Simulation summary

The (001) surface plane of tetragonal RuGeSi (P4/nmm) (10.7 Å thick) was studied in MS2 (remark: doubtful), where its density of states within about 0.2 eV of the Fermi level equals 0.315 states/eV per atom.
Within r²SCAN, ThRh2B2C (I4/mmm) is found to have a mean interband ε2 from 800 to 2500 nm of 14.
Within HSE, triclinic Eu<sub>2</sub>MgNpO<sub>6</sub> (P-1) is found to have a calculated band gap of 0.06 eV.
Within r2SCAN+SOC, tetragonal LaRh<sub>2</sub>PtB (P4/mmm) is found to have a density of states within about 0.4 eV of the Fermi level of 0.227 states/eV per atom.
palmierite-type strontium orthovanadate (under biaxial strain of +1.5% in the (10-10) plane) was studied in GGA-PBEsol, where its calculated smallest direct gap equals 3.791 eV. Experiment gives unstrained Sr3V2O8 (R-3m) a band gap of 3.75 eV (powder, UV-vis diffuse reflectance).
Within r2SCAN shifted to the HSE06 gap, cubic Ba<sub>2</sub>PdTiO<sub>6</sub> (Fm-3m) is found to have a refractive index at long wavelengths of 2.64, an electronic permittivity of 6.99, a refractive index at 589 nm of 3.13, an onset of direct absorption at 1 per μm of 2.13 eV, a calculated onset above band gap of 0.04 eV and an onset of direct absorption at 10 per μm of 2.48 eV.
Within GGA-PBEsol, orthorhombic SrNiAl<sub>2</sub> (Cmcm) is found to have a volume of 20.2 Å³/atom.
Holes in tetragonal BaSr<sub>2</sub>Ti<sub>2</sub>O<sub>7</sub> (I4/mmm) was studied in r2SCAN + SOC, where its Seebeck coefficient at 600 K (doping 1e+18 per cm³) equals 772 μV/K, its Seebeck coefficient at 600 K (doping 1e+19 per cm³) equals 574 μV/K, its Seebeck coefficient at 600 K (doping 1e+20 per cm³) equals 380 μV/K and its Seebeck coefficient at 600 K (doping 1e+21 per cm³) equals 210 μV/K.
Within r²SCAN, BaNiN (Pnma) is found to have a plasma frequency of 0.44 eV, a rms Fermi velocity of 1.16 ×10⁵ m/s, a resistivity times mean free path of 406 ×10⁻¹⁶ Ω m², a lowest plasma frequency of 0.40 eV, a highest plasma frequency of 0.52 eV and a resistivity times mean free path along best axis of 279 ×10⁻¹⁶ Ω m².
Within r2SCAN+rVV10, a random solid solution of Cr<sub>0.238</sub>Hf<sub>0.762</sub>Se<sub>2</sub> (P-3m1) is found to have a mean nearest neighbour distances (Hf–Se) of 2.66 Å and a mean nearest neighbour distances (Cr–Se) of 2.56 Å.
tetragonal barium hydride iodide (BaHI) (P4/nmm) was studied in r2SCAN+rVV10, where its largest acousto-optic figure of merit for longitudinal sound equals 33.85 10⁻¹⁵ s³/kg, its largest Brillouin figure n⁷p²/ρv equals 339 10⁻⁹ m² s/kg, its change of the mean refractive index with pressure equals 25.37 10⁻³ per GPa and its largest stress-optic coefficient equals 9.67 per TPa.
Within r²SCAN, the (100) surface plane of A15 V<sub>3</sub>Al (a half layer of V termination above V<sub>2</sub>Al) is found to have an outer atoms move out from slab middle (V) of -0.04 Å.
Within r²SCAN, tetragonal KSbBr<sub>2</sub>F<sub>4</sub> (P4<sub>2</sub>/m) is found to have a distance to the next valence band of 0.00 eV.
rhombohedral Y<sub>3</sub>Pd<sub>8</sub>Zn (R3m) was studied in r²SCAN, where its absorption of a small sphere in water (400 to 700 nm) equals 16 μm²/μm³ and its absorption of a small sphere in water (700 to 1350 nm) equals 5.7 μm²/μm³.
strontium pyroantimonate weberite (at 600 kelvin) was studied in r²SCAN, where its lattice thermal conductivity equals 2.2 W/(m K), its isotopically pure lattice thermal conductivity equals 2.2 W/(m K), its lattice thermal conductivity in 100 nm grains equals 1.9 W/(m K), its lattice thermal diffusivity equals 0.77 mm²/s, its isochoric heat capacity equals 2.82 MJ/(m³ K) and its heat capacity weighted anharmonic linewidth percent of frequency equals 5.2.
monoclinic Cr<sub>3</sub>Mg<sub>4</sub>Al<sub>4</sub> (Cm) (in the unit cell of Cr<sub>3</sub>Al<sub>4</sub>In<sub>4</sub>) was studied in PBEsol+DMFT, where its calculated band gap equals 0.00 eV.
trigonal PtNi<sub>3</sub>Cu<sub>2</sub> (P-3m1) was studied in optB88-vdW (remark: doubtful: it includes the strain energy of another functional's geometry), where its formation energy equals -0.04 eV/atom.
The (001) surface of MgHf2O5 (Cmcm) (ending in MgO over O, from the bulk band edges) was studied in r²SCAN, where its surface ionization energy equals 5.94 eV.
V<sub>O</sub>-Hf<sub>Si</sub> in quartz (silica) (P3<sub>2</sub>21) was studied in HSE (remark: Hf_Si–v_O(+2) may not be converged), where its transition level above valence band (+2/0) equals 3.23 eV and its transition level below conduction band (+2/0) equals 4.56 eV.
Within the Bethe-Salpeter equation (on r2SCAN's bands), orthorhombic LiNdTi<sub>2</sub>O<sub>6</sub> (Pmc2<sub>1</sub>) is found to have a binding energy of the lowest singlet exciton by the Bethe-Salpeter equation of 0.744 eV, a height of the lowest singlet exciton above the lowest triplet of 129.7 meV, a best-polarised oscillator strength of the first bright exciton of 0.4 per nm³, a total oscillator strength of the first bright exciton of 0.13 per nm³, a separation of the lowest singlet from the first that isn't dark of 47 meV and a height of the first bright exciton above the lowest singlet of 119 meV.
B2AsSb (R3m) (+0.8% biaxial strain in the (0001) plane) was studied in sX-LDA, where its calculated band gap equals 1.00 eV.
Within r2SCAN+rVV10, α-Al(111) covered by trigonal Mg(OH)<sub>2</sub>(0001) (remark: this method missed its lab check) is found to have an electronic permittivity of the film along the normal of 2.55.
Within r2SCAN+U, triclinic MgCrP<sub>2</sub>O<sub>7</sub> (P-1) is found to have a mean Bader charge (Mg) of 1.79 e, a mean Bader charge (Cr) of 1.54 e, a mean Bader charge (P) of 3.90 e and a mean Bader charge (O) of -1.59 e.
Within r2SCAN + SOC, rock-salt holmium nitride (remark: The undoped crystal's own electrons and holes change the coefficient by 10 μV/K or more up to 10¹⁹ per cm³ at 600 K and up to 10²⁰ at 900 K, and the second set's often at heavier doping and lower temperature too. Those values, of which some even have their sign reversed, hang on the gap, and on giving electrons and holes the same relaxation time. r2SCAN usually makes a gap too narrow. In the DFT code and without spin-orbit coupling, HSE06 gives these bands a gap of 0.89 eV) is found to have a undoped Seebeck coefficient (300 K) of -359 μV/K, a undoped Seebeck coefficient (600 K) of -207 μV/K and a undoped Seebeck coefficient (900 K) of -143 μV/K.
Within r²SCAN, Ni6GeS2 (I4mm) is found to have a formation energy of -0.31 eV/atom.
Within r²SCAN, cubic Ta<sub>3</sub>Ni<sub>2</sub>Si (Fd-3m) is found to have a states at the Fermi level per eV per atom of its element (Ta 5d) of 0.84, a states at the Fermi level per eV per atom of its element (Ni 3d) of 0.57 and a states at the Fermi level per eV per atom of its element (Si 3p) of 0.12.
monoclinic Tl<sub>3</sub>HSe<sub>2</sub>O<sub>8</sub> (C2/m) was studied in r²SCAN, where its formation energy equals -0.88 eV/atom.
tetragonal ordered Cd<sub>0.5</sub>Hg<sub>0.5</sub>S (P-4m2) was studied in Stillinger-Weber (force field), where its lowest optical phonon at the zone centre (negative if imaginary) equals 60.31 cm⁻¹.
Within r2SCAN+rVV10, monoclinic C<sub>12</sub>H<sub>16</sub>K<sub>2</sub>N<sub>12</sub>O<sub>16</sub>Zn (C2/m) is found to have a nearest neighbours (O–H) of 0.98 Å, a nearest neighbours (N–H) of 1.03 Å, a nearest neighbours (C–O) of 1.22 Å, a nearest neighbours (C–N) of 1.35 Å, a nearest neighbours (Zn–O) of 2.13 Å and a nearest neighbours (K–O) of 2.77 Å.
P-4m2 HgCdTe2(112) [zincblende (110)] on P-3m1 HfS2(0001) was studied in r2SCAN+rVV10, where its work of separation equals 0.20 J/m², its shortest distance across equals 3.60 Å and its interface dipole equals -0.17 eV.
The V<sub>C</sub> defect in monoclinic C<sub>12</sub>H<sub>12</sub>CaN<sub>2</sub>O<sub>8</sub> (P2<sub>1</sub>/c) (atomic position 4e: 0.28, 0.58, 0.06) was studied in r2SCAN+rVV10 with HSE06 band edges, where its transition level above valence band (+1/0) equals 0.40 eV, its transition level below conduction band (+1/0) equals 3.49 eV, its transition level above valence band (0/-1) equals 2.51 eV and its transition level below conduction band (0/-1) equals 1.38 eV.
Within r²SCAN, tetragonal La<sub>5</sub>Pt<sub>2</sub>In (I4/mcm) is found to have a hydrostatic bulk modulus of 48.1 GPa.